TaWMoP3 (Cm) | PET-OMAD-S (machine-learned potential) | bulk modulus K 218 GPa
2H delafossite YCuO2 | PET-OMAD-S (machine-learned potential) | bulk modulus K 124 GPa
ScAuGa (P63mc) | PET-MAD-S 1.6 (machine-learned potential) | bulk modulus K 91 GPa
2H delafossite cuprous aluminate | PET-OMAD-S (machine-learned potential) | bulk modulus K 180 GPa [experiment: CuAlO2 (R-3m): bulk modulus 200 GPa (high-pressure X-ray diffraction)]
orthorhombic Tb2Mg3Ni2 (Cmmm) | PBE | bulk modulus K 51 GPa
trigonal HfNb2CN2 (P-3m1) | PET-OMat-S (machine-learned potential) | bulk modulus K 233 GPa
α-GeTe (R3m), -1% biaxial strain in the (0001) plane | PBEsol | bulk modulus K 46 GPa [experiment: unstrained GeTe (R3m): bulk modulus 36.7 GPa (resonant ultrasound spectroscopy at room temperature)]
rhombohedral aluminum carbide, ε_biax = +1% in the (0001) plane | PBEsol | bulk modulus K 155 GPa [experiment: unstrained Al4C3 (R-3m): bulk modulus 233 GPa]
rhombohedral K4CdP2 (R-3m) | r2SCAN | bulk modulus K 18 GPa
GaBSb2 (P-4m2) | PBEsol | bulk modulus K 72 GPa
CsUNbO6 (P21/c) | r2SCAN | bulk modulus K 34 GPa
alpha-uranium(VI) oxide (P-3m1) | r2SCAN+rVV10 | bulk modulus K 192 GPa
Heusler Fe2VSi, without spin polarization | PBE | bulk modulus K 250 GPa
tetragonal MoW2 (I4/mmm) | LDA | bulk modulus K 321 GPa
trigonal HfZrCAs (P3m1) | PBEsol | bulk modulus K 168 GPa
trigonal Li3Sc3Nb2C4 (P-3m1) | r2SCAN | bulk modulus K 61 GPa
beta-diplatinum silicide | PBEsol | bulk modulus K 235 GPa
zinc-blende cadmium selenide (F-43m) | PBEsol | bulk modulus K 52 GPa [experiment: CdSe (P63mc): bulk modulus 53.2 GPa (ultrasonics)]
PbB2O3F2 (P31m) | r2SCAN+rVV10 | bulk modulus K 85 GPa
tetragonal IrCu (P4/mmm) | MACE-MPA-0 (machine-learned potential) | bulk modulus K 217 GPa
monoclinic Li4HgS3 (C2/m) | r2SCAN | bulk modulus K 19 GPa
cubic ordered Cs0.75Li0.25F (Pm-3m) | PBEsol | bulk modulus K 28 GPa
wurtzite boron phosphide, ε_biax = +0.8% in the (11-20) plane | PBEsol | bulk modulus K 161 GPa [experiment: unstrained BP (diamond-like, F-43m): bulk modulus 174 GPa]
KYO2 (R-3m) | BLYP | bulk modulus K 77 GPa
cubic TiLi2Al (Fm-3m) | optB88-vdW | bulk modulus K 59 GPa
tetragonal CsRh2Sb2 (I4/mmm) | r2SCAN | bulk modulus K 40 GPa
rhombohedral ordered Si0.5Ge0.5 (R3) | Tersoff (force field) (remark: doubtful: it relaxed to a cell whose proportions differ from the given one's by over 8%) | bulk modulus K 89 GPa
pyrite-type platinum diphosphide (Pa-3) | PET-OMAD-S (machine-learned potential) | bulk modulus K 171 GPa
breithauptite (nickel antimonide) | r2SCAN | bulk modulus K 124 GPa
cubic Sc4SN3 (Pm-3m) | PBE | bulk modulus K 163 GPa
monoclinic ordered TaAs0.75P0.25 (C2) | PET-OMAD-S (machine-learned potential) | bulk modulus K 186 GPa
rhombohedral CaZrN2 (R-3m) | r2SCAN | bulk modulus K 175 GPa